Task: estimate the PBEsol result for the neutral point defect H(i) in SZn in I-4m2 (under -1% of biaxial strain in the (001) plane, 32-atom cell).
Answer: total magnetic moment per cell 0.961 Bohr magnetons and maximum local spin moment 0.192 Bohr magnetons

Task: estimate the rev-vdW-DF2 result for F6Li3Pb in R3.
Answer: density 5.01 g/cc and electronic DOS g(EF) 0.417 per eV per atom

Q: What does r2SCAN give for AlRbS4Si in I-4?
A: The total magnetic moment per atom is 0.0 Bohr magnetons per atom.

Task: estimate the PET-OMAD-S (machine-learned potential) result for rhombohedral N3Na.
Answer: cell volume per atom 15 Å³/atom

Q: What does linear response in PBEsol give for La2RhPtP2 in P-6m2?
A: The λ is 0.48.

Task: estimate the an optimally tuned hybrid with spin-orbit coupling result for trigonal F6Li2Zr.
Answer: calculated energy band gap 12.2 eV

Task: estimate the r2SCAN result for BaCdGe in P63/mmc.
Answer: −Re(ε)/Im(ε) at a wavelength of 633 nm 0.08, reflectance R at λ = 633 nm 50 % and visible light transmittance of a film 10 nm thick 37 %

Q: What does LDA give for delafossite CuInO2 in R-3m (at 6 GPa)?
A: The lowest zone-centre optic mode frequency (negative when imaginary) is 118.6 1/cm.

Q: What does r2SCAN give for TlLaF6 in Pmn21?
A: The formation energy per atom is -3.2 eV atom⁻¹.

Q: What does PBE give for ferroelectric LiTaO3 in R3c?
A: The calculated largest gap near EF is 3.842 eV and the calculated ε(lowest unoccupied) − ε(highest occupied) is 3.842 eV.
In the lab, it shows a band gap of 4.8 eV (powder, UV-vis diffuse reflectance).

Q: What does r²SCAN, of the electrons alone, at long wavelengths give for O2Zr in P42/nmc?
A: The refr. index is 2.252 and the optical birefringence is 0.132.
Experimentally, O2Zr (baddeleyite, P21/c) has a size of the birefringence of 0.07 (greatest minus least index). Experimentally, O2Zr (tetragonal, P42/nmc) has a refractive index of 2.05 (film, visible region, approximate).

Task: estimate the PBE result for the Ir2LiRe(0001) surface in P-6m2.
Answer: E_vac − EF 2.3 eV